Simulation summary

We ran r2SCAN meta-GGA on InGa4P4Sb (Imm2) and found that its volume is 22.7 Å³ per atom.
When CaCuPN (P4/nmm) is calculated with r2SCAN meta-GGA, the volume is 14.2 Å³ per atom.
We ran r2SCAN meta-GGA on ScTaNb2C4 (P2/m) and found that its volume is 11.4 Å³ per atom.
When Zn11Co2 (I-43m) is measured, the volume is 13.86 Å³/atom (296 K, diffraction). When γ-Zn11Co2 is calculated with r2SCAN meta-GGA, the volume is 13.3 Å³ per atom.
We ran DFT (PBEsol) on Ni4PtCoW6 (Amm2, no. 38) and found that its volume is 13.3 Å³ per atom.
We ran rVV10 on GaNi2Fe (P4/mmm, no. 123) (at 7.5 GPa) and found that its volume is 11.5 Å³ per atom.
We ran r2SCAN+rVV10 on AlCrO4F (P212121) and found that its volume is 13.0 Å³ per atom.
When Ti2O3 (R-3c) is measured, the volume is 10.44 Å³/atom (diffraction). We ran r2SCAN meta-GGA on corundum-type Ti2O3 and found that its volume is 10.3 Å³ per atom.
In experiments on In2O3 (R-3c), the volume is 12.61 Å³/atom (diffraction). We ran r2SCAN meta-GGA on Rh2O3(II)-type In2O3 and found that its volume is 12.3 Å³ per atom.
When Ba5BiSbO2 (P4/mmm) is calculated with r2SCAN+rVV10, the volume is 33.5 Å³ per atom.
We ran r2SCAN+rVV10 on Sn3Pt2Ca2 (Cmcm, no. 63) and found that its volume is 23.1 Å³ per atom.
When W4ZrSc (F-43m, no. 216) (-0.75% biaxial strain in the (111) plane) is calculated with vdW-DF3-opt2, the volume is 18.1 Å³ per atom.
We ran PET-OMat-S+D3(BJ) (machine-learned potential) on CdHgZn3S5 (R3m) and found that its volume is 21.8 Å³ per atom.
We ran PET-OMat-S+D3(BJ) (machine-learned potential) on AcRhH6 (R-3m) (-2% biaxial strain in the (0001) plane) and found that its volume is 9.1 Å³ per atom.
We ran DFT (PBEsol) on MoTi2Nb2Ta (Cmmm, no. 65) and found that its volume is 16.8 Å³ per atom.
When CaV2P2O8 (C2/c, no. 15) is calculated with r2SCAN+U, the volume is 12.3 Å³ per atom.
We ran r2SCAN meta-GGA on InSnO4 (I-4m2, no. 119) (-3.6% biaxial strain in the (110) plane) and found that its volume is 14.0 Å³ per atom.
When Au4Zr (Pnma, no. 62) is calculated with r2SCAN meta-GGA, the volume is 18.1 Å³ per atom.
We ran r2SCAN+rVV10 on SnPaCl6 (R-3, no. 148) and found that its volume is 29.6 Å³ per atom.
When A15 V3Ga (Pm-3n) is calculated with vdW-DF2, the volume is 14.4 Å³ per atom.
When Pt3STeSe4 (P1) is calculated with SCAN+rVV10, the volume is 21.4 Å³ per atom.
When a random alloy of Cu2Zn0.25Mg0.75SiS4 (Pmn21) is calculated with r2SCAN meta-GGA, the volume is 18.4 Å³ per atom.
We ran r2SCAN meta-GGA on Mn12Hf (C2, no. 5) and found that its volume is 14.8 Å³ per atom.
When MnCu2AgSe4 (Fmm2, no. 42) is calculated with r2SCAN meta-GGA, the volume is 22.3 Å³ per atom.